How well do first-principles methods describe HgSO4 (Pmn21)?

Formation energy: measured: -704.17 kJ/mol, or -1.2164 eV/atom (formation enthalpy, 298 K); -704.2 kJ/mol, or -1.216 eV/atom (formation enthalpy, orthorhombic, 298 K); -707.5 kJ/mol, or -1.222 eV/atom (formation enthalpy, 298 K); -704 kJ/mol, or -1.22 eV/atom (formation enthalpy, orthorhombic) | calculated: LDA -1.324 eV/atom; GGA-PBE -0.987 eV/atom; MS2 -1.022 eV/atom; PBE0 -1.078 eV/atom; PET-OMATPES (a learned potential that was trained on r2SCAN), at its own relaxed structure and not DFT's -1.116 eV/atom; GGA-PBEsol -1.104 eV/atom; HSE06 -1.071 eV/atom; vdW-DF3-opt2 -1.1 eV/atom; optB88-vdW -1.08 eV/atom; revPBE+D3 -0.971 eV/atom; RPA, on the r2SCAN structure -1.12 eV/atom; SCAN -1.131 eV/atom; r²SCAN -1.135 eV/atom; BLYP -0.84 eV/atom
Density: measured: 6.47 g/cm³ (rhombic, 293 K); 6.5 g/cm³; 6.49 g/cm³ (orthorhombic, experimental density) | calculated: GGA-PBE 5.875 g/cm³; r²SCAN 6.39 g/cm³; PBE+D3(BJ) 6.238 g/cm³; HSE06 6.24 g/cm³; GGA-PBEsol 6.392 g/cm³; r2SCAN+D4 6.48 g/cm³; HSE06+D3 6.5 g/cm³; r2SCAN+rVV10 6.53 g/cm³; r2SCANh 6.44 g/cm³
Heat capacity at 300 K: measured: 102.2 J/(mol K) (heat capacity, 298.15 K); 102.3 J/(mol K) (heat capacity, 298 K) | calculated: GGA-PBEsol 106 J/(K mol HgSO4); r²SCAN 103.9 J/(K mol HgSO4); PET-OMAD-S (machine-learned potential) 104.9 J/(K mol HgSO4)
Volume: measured: 12.65 Å³/atom (diffraction); 12.59 Å³/atom (diffraction) | calculated: rVV10 13.24 Å³/atom; HSE06+D3 12.63 Å³/atom; vdW-DF-cx 12.86 Å³/atom; GGA-PBEsol 12.84 Å³/atom; GGA-PBE 13.97 Å³/atom; LDA 12.2 Å³/atom; BLYP 15.47 Å³/atom; HSE06 13.16 Å³/atom; r²SCAN 12.85 Å³/atom; SevenNet-l3i5 (machine-learned potential) 13.69 Å³/atom; r2SCAN+rVV10 12.56 Å³/atom; PBE0 13.12 Å³/atom; PET-OMat (a learned potential that was trained on PBE), at its own relaxed structure and not DFT's 13.66 Å³/atom; PET-MAD-S 1.6+D3(BJ) (machine-learned potential) 12.59 Å³/atom
Entropy at 300 K: measured: 140.16 J/(mol K) (standard entropy, 298.15 K) | calculated: GGA-PBEsol 142.6 J/(K mol HgSO4); PET-OMAD-S (machine-learned potential) 142.6 J/(K mol HgSO4); r²SCAN 138.5 J/(K mol HgSO4)
Band gap: measured: 4.13 eV (298 K, UV-Vis-NIR transmittance) | calculated: PBE0 3.97 eV; r2SCAN0 4.42 eV; DD-r2SCANH 4.64 eV; r²SCAN 1.99 eV; LDA 1.47 eV; mBJ 3.67 eV; rMGGAC 2.58 eV; PW91 1.44 eV; GGA-PBEsol 1.47 eV; rMS-RPBEl 1.72 eV; GGA-PBE 1.44 eV; MS2 1.65 eV; r2SCAN, corrected for spin-orbit coupling 1.93 eV; AM05 1.53 eV